First-principles data

crystal	space group	system	functional	surface ionization energy [eV]	measured
Cs2MnF2Cl4	I4/mmm	(100) surface, 10.3 Å film	HISS	8.05	-
AgZnNiF6	C2/c	(010) surface, ending in Zn over 2 F and NiF2, from the bulk band edges	r2SCAN+U	7.07	-
(100)-oriented α-Li₂Te₂O₅ surface	-	-	r2SCAN+D4	5.90	-
Y4Al2O9	P21/c	(011) surface, ending in half a plane of O over half a plane of O and Al, from the bulk band edges	HSE06 hybrid DFT	7.27	-
(110)-oriented Mg₃V₂O₈ surface	No. 64	outermost layer O, subsurface a half-occupied layer of O and MgVO, from the bulk band edges	HSE06 hybrid DFT	8.98	-
(201̄)-oriented Tl₃InSb₂Te₂Se₄ surface	No. 12	-	r2SCAN meta-GGA	4.60	-
(100)-oriented Rh2O3(II)-type Fe₂O₃ surface	No. 60	outermost layer O, subsurface Fe, from the bulk band edges	HSE06 hybrid DFT	6.76	Fe2O3 (hematite (alpha, corundum type), R-3c): surface ionisation energy = 6.6 eV (film, photoelectron spectroscopy)
(100)-oriented half-Heusler YPtSb surface	-	outermost layer a half-occupied layer of Pt, subsurface YSb, from the bulk band edges	r2SCAN meta-GGA	3.89	-